Crystal  Space group  System  Method  Remark  Calculated band gap [eV]  experiment
tetragonal Sr4PSe2Cl  I4/mmm  -  HSE06  -  2.00  -
orthorhombic TiMoSi  Pnma  -  r2SCAN  -  0.00  -
monoclinic CsBiSiS4  P21/c  -  r2SCAN+rVV10  -  2.69  -
cubic AgInSn  F-43m  (1 1 0) surface plane, t_film = 11.7 Å  r2SCAN  -  0.00  -
tetragonal ScGeSe  P4/nmm  (1 0 0) surface plane, t_film = 5.5 Å  N12  -  0.00  -
CaAl2O4  P21  -  HSE06  -  6.01  -
Ca2PtGa2  C2/m  -  r2SCAN  -  0.00  -
tetragonal TiFePtNi  P4mm  at the lattice parameters of MnFePtNi  WC  -  0.00  -
monoclinic Ba12V4O19  C2/m  -  r2SCAN  -  0.00  -
Sr2Au6Al  Fm-3m  -  r2SCAN  -  0.00  -
orthorhombic Mg2Zn16P6Se9  F222  -  DD-RSH-CAM with spin-orbit coupling  -  1.75  -
tetragonal Ti3Fe4Sn  P4/mmm  -  PBEsol  -  0.00  -
monoclinic GeF4  C2/c  -  DD-RSH-CAM  -  13.69  -
monoclinic DyMoO4Cl  C2/m  -  HSE06  4f levels left out  3.80  -
KLaPdO3  C2/m  -  HSE06  -  2.17  -
rhombohedral NaH3N3C3O3Cl  R3m  (0001) biaxial strain, ε = -0.75%  LDA  -  4.76  -
tetragonal NiCrN2  I-42d  -  HSE06  -  0.00  -
cubic Sr2PtZrO6  Fm-3m  -  HSE06  -  3.58  -
tetragonal ScW  P4/nmm  at the lattice parameters of TiW  PBEsol  -  0.00  -
trigonal Cs2YScSe4  P-3m1  (11-20) biaxial strain, ε = +3.6%  LDA  -  1.30  -
HfOsWSe6  P1  -  HSE06+D3  -  1.01  -
triclinic SrYF5  P-1  -  GW (G₀W₀@HSE06)  -  9.86  -
tetragonal Ga2SnTe  I-42d  -  QSGW  -  0.82  -
triclinic Zn2Ga5Al2  P-1  -  r2SCAN  -  0.00  -
orthorhombic Cu2CdSnTe2Se2  Fmm2  -  HSEsol  -  0.51  -
tetragonal SrAlAgSn2  I-4m2  -  HSE06  -  0.00  -
tetragonal Cs2TlRuOF5  I4mm  -  HSE06  -  3.30  -
MgLi2SnSe4  I-4  -  PBEsol+SOC  -  1.66  MgLi2SnSe4 (orthorhombic diamond-like, Pmn21): band gap 2.62 eV (powder, 300 K, UV-vis-NIR diffuse reflectance)
tetragonal Cs6AgAu3I2  I4mm  -  DSH  -  1.67  -
cubic Ni2SiO4  Fd-3m  -  r2SCAN0  -  6.37  -
monoclinic ZnGaTiN3  P21  -  r2SCAN  -  3.03  -
orthorhombic Sr3In2P4  Pnnm  -  HSE06  -  1.33  -